AgMgSb (space group Pnma) was studied in r2SCAN meta-GGA, where its orbital-resolved DOS at E_F for Ag 4d (eV⁻¹ per Ag atom) equals 0.017, its orbital-resolved DOS at E_F for Sb 5s (eV⁻¹ per Sb atom) equals 0.002 and its orbital-resolved DOS at E_F for Sb 5p (eV⁻¹ per Sb atom) equals 0.13.

Within r2SCAN meta-GGA, Y6PdAu5 (space group Cmmm) is found to have a ⟨q_Bader⟩(Y) of 1.72 e, a ⟨q_Bader⟩(Pd) of -1.60 e and a ⟨q_Bader⟩(Au) of -1.74 e.

V3Ti3Cr2Li4O16 (space group P1) was studied in r2SCAN+U, where its maximum local moment m_max equals 2.40 μ_B, its saturation magnetisation μ_0M_s equals 0.00 T and its energy of the lowest non-ferromagnetic order relative to the ferromagnetic state equals -13 meV per magnetic atom.

Within r2SCAN meta-GGA, Ir6NiMn (space group P4/mmm) is found to have a magnitude of the spin contribution to the manganese magnetic moment in the presence of SOC of 3.27 μ_B, a magnitude of the spin contribution to the nickel magnetic moment in the presence of SOC of 0.96 μ_B, a magnitude of the spin contribution to the iridium magnetic moment in the presence of SOC of 0.33 μ_B and a net spin moment μ_S from a spin-orbit calculation of 0.26 μB per formula unit.

In2Ba (space group Imma) was studied in r2SCAN meta-GGA, where its absolute value of eQV_zz/h at the indium nucleus equals 36.0 MHz and its highest ν_NQR(In) equals 5.86 MHz.

Within r2SCAN meta-GGA, FeCuCa2O3S (space group P4/nmm) is found to have an electron density-of-states effective mass of 11 m_e, an effective density of states at the conduction band edge at 300 K of 9.8e+20 cm⁻³, a CB1–CB2 separation within the CBM spin channel of 0.00 eV, a valence-band hole effective mass of 1.6 m_e, a hole density-of-states effective mass of 4.1 m_e and a hole effective density of states (Nv) at 300 K of 2.1e+20 cm⁻³.

The (111) surface of NiFe (space group Pmma) was studied in r2SCAN meta-GGA, where its specific surface energy equals 2.27 J/m^2.

In the lab, BN (F-43m) shows a = 3.615 Å (cubic (fcc)). zinc-blende BN was studied in revTPSS, where its a-axis length equals 3.615 Å.

Mg on Ca's site in Ca2Ge (space group Pnma) (site 4c at 0.15 0.25 0.58, in the growth that favours it most) was studied in r2SCAN with HSE06 band edges, where its E_f(q = 0, E_F = E_VBM) equals 0.19 eV and its E_f(q = -1, E_F = E_VBM) equals 1.17 eV.

Within r2SCAN meta-GGA, the (116) surface of Be4P2S (space group I-4m2) is found to have a specific surface energy of 0.77 J/m^2.

Within r2SCAN meta-GGA, Ca2CuPdN2 (space group Pmmm) is found to have an elastic tensor component C44 of 35.2 GPa, an elastic tensor component C55 of 39.5 GPa and an elastic tensor component C66 of 31.1 GPa.

NiFe6Ge (space group C2/m) was studied in r2SCAN meta-GGA, where its ⟨q_Bader⟩(Fe) equals 0.13 e, its ⟨q_Bader⟩(Ni) equals -0.39 e and its ⟨q_Bader⟩(Ge) equals -0.41 e.

BiSnIn6 (space group P4/mmm) was studied in r2SCAN meta-GGA, where its volume-normalized absorption cross section of a small nanosphere in water (400–700 nm) equals 5.9 μm²/μm³ and its volume-normalized absorption cross section of a small nanosphere in water (700–1350 nm) equals 1.3 μm²/μm³.

Within rVV10, Sn3Se2I2 (space group C2/m) is found to have a lowest optical-branch frequency at the BZ center (negative for an imaginary mode) of 27.99 cm^-1.

LiCs2Sb (space group F-43m) was studied in GW (G₀W₀@HSE06), where its calculated bandgap equals 1.80 eV.

Within B3PW91, AlGa3PAs3 (space group R3m) (external pressure of 6 GPa) is found to have a calculated E_g (direct) of 2.573 eV.

In the lab, FeBiO3 (rhombohedral perovskite) shows a saturation magnetisation of 0.00616 T (weak ferromagnetism of antiferromagnet, polycrystalline film on glass). In the lab, FeBiO3 (rhombohedrally distorted perovskite, R3c) shows an ordered moment of 4.11 μB (single crystal, for Fe). β-FeBiO3 was studied in r2SCAN+U, where its maximum local moment m_max equals 3.95 μ_B, its saturation magnetisation μ_0M_s equals 0.00 T and its energy of the lowest non-ferromagnetic order relative to the ferromagnetic state equals -197 meV per magnetic atom.

The (100) surface of SmSrBaSbO6 (space group F-43m) was studied in r2SCAN meta-GGA, where its specific surface energy equals 1.10 J/m^2.

V2BC (space group Cmcm) was studied in r2SCAN with the coupling to phonons, where its r2SCAN electronic specific heat coefficient γ, including any spin-orbit correction equals 7.28 mJ/(mol K²).

Ti7HfN8O4 (space group Imm2) was studied in r2SCAN meta-GGA, where its cell volume per atom equals 14.5 A^3/atom.

Ta2HfC2 (space group P63mc) was studied in r2SCAN meta-GGA, where its calculated bandgap equals 0.00 eV.

Within r2SCAN meta-GGA, the (10-11) surface of Cr2TiZrGe2 (space group P-62m) is found to have a specific surface energy of 1.87 J/m^2.

Within r2SCAN meta-GGA, Al4La17Si9N33 (space group F-43m) is found to have a hydrostatic pressure coefficient of the energy gap of 20.6 meV/GPa, a calculated band gap volume deformation potential of -3.02 eV, a calculated V(∂E_g^dir/∂V) of -3.02 eV and a B of 146 GPa.

Gd2Ba2Si4O13 (space group C2/c) was studied in r2SCAN and HSE06, where its ε(0) equals 10.5.